DFT results

monoclinic Ca3YO4 [C2/m, monoclinic]
functional: DFT (r2SCAN)
contrast of the reflectance between polarisations at 633 nm: 32 points
mean ε2 of the transitions between bands from 800 to 2500 nm: 1.4
mean absorption of a small sphere in water from 700 to 1350 nm: 52.1 μm² per μm³
mean absorption of a small sphere in water from 400 to 700 nm: 9.6 μm² per μm³

orthorhombic Th3Tl5 [Cmcm, orthorhombic]
functional: DFT (r2SCAN)
volume: 28.5 Å³ per atom

monoclinic RbLiCoCl4 [P2_1/m, monoclinic]
functional: r²SCAN+U+rVV10
hole mass (along b): 1.3 m_e
hole mass (at 4° from c): 39 m_e

tetragonal Al2BiSb [I-42d, tetragonal]
functional: DFT (r2SCAN)
band gap's slope at 300 K (by thermal expansion): -0.15 meV/K
band gap's zero point shift (by thermal expansion): -31 meV
band gap's shift at 300 K (by thermal expansion): -50 meV

ilmenite-type TlSbO3
functional: r²SCAN+rVV10
volume: 17.2 Å³ per atom
observed: TlSbO3 (P6322): volume = 17.40 Å³/atom (diffraction)

orthorhombic BaAgAlAs2 [Cccm, orthorhombic]
functional: hybrid DFT (HSE06)
computed band gap: 0.85 eV

film of Pd (111) on α-MoB-structured MoB (110)
functional: r²SCAN+rVV10
work of separation: 4.01 J/m²
work of adhesion (at most twice the metal's surface energy): 3.78 J/m²
contact angle: 0 degrees
spacing: 1.55 Å

alpha-sodium ferrite [R-3m, rhombohedral]
functional: r²SCAN+U
vibrational free energy (50 K): 61 meV/atom
vibrational free energy (100 K): 60 meV/atom
vibrational free energy (200 K): 52 meV/atom
vibrational free energy (298 K): 37 meV/atom
vibrational free energy (600 K): -47 meV/atom
vibrational free energy (1000 K): -216 meV/atom